DFT results

LiZnSb in F4̄3m, no. 216 / TPSS / cell volume per atom 21 Å^3/atom
CoNiSi₄ in P4/mmm, no. 123 / r2SCAN meta-GGA / cell volume per atom 13 Å^3/atom
Nb3SeICl6 in P3m1 / r2SCAN+rVV10 / cell volume per atom 24 Å^3/atom
TiCrB₃ in Cmcm, no. 63 / r2SCAN meta-GGA / cell volume per atom 9 Å^3/atom
La2AsI2 in R-3m / vdW-DF3-opt2 / cell volume per atom 36 Å^3/atom
CdHgZn2S4 in P-42m / r2SCAN meta-GGA / cell volume per atom 22 Å^3/atom
La₂Zn₂O₅ in Pnma, no. 62 / r2SCAN meta-GGA / cell volume per atom 14 Å^3/atom
BiAlO₃ in Pnma, no. 62 / r2SCAN meta-GGA / cell volume per atom 11 Å^3/atom
Cs4La3PaSe8 in R-3m / r2SCAN+rVV10 / cell volume per atom 35 Å^3/atom
Mg₄CdZnO₆ in Pm, no. 6 / HSE06 hybrid DFT / cell volume per atom 15 Å^3/atom
Ti₂Cu₃ in Cmcm, no. 63 / r2SCAN meta-GGA / cell volume per atom 14 Å^3/atom [experiment: Ti2Cu3 (I4/mmm): volume 13.77 Å³/atom (diffraction)]
K₂SiAs₂ in Ibam, no. 72 / r2SCAN+rVV10 / cell volume per atom 29 Å^3/atom
CaMgAgEu in F4̄3m, no. 216 / PET-OMat-S (machine-learned potential) (remark: not the ground state) / cell volume per atom 29 Å^3/atom
BeMg₂SeTe₂ in Imm2, no. 44, biaxially strained by +2.4% in the (010) plane / HSE06 hybrid DFT / cell volume per atom 28 Å^3/atom
La₃CrC₃ in Cmcm, no. 63 / r2SCAN meta-GGA / cell volume per atom 19 Å^3/atom
ordered Ge₀.₂Si₀.₈C in P3m1, no. 156 / r2SCAN meta-GGA / cell volume per atom 11 Å^3/atom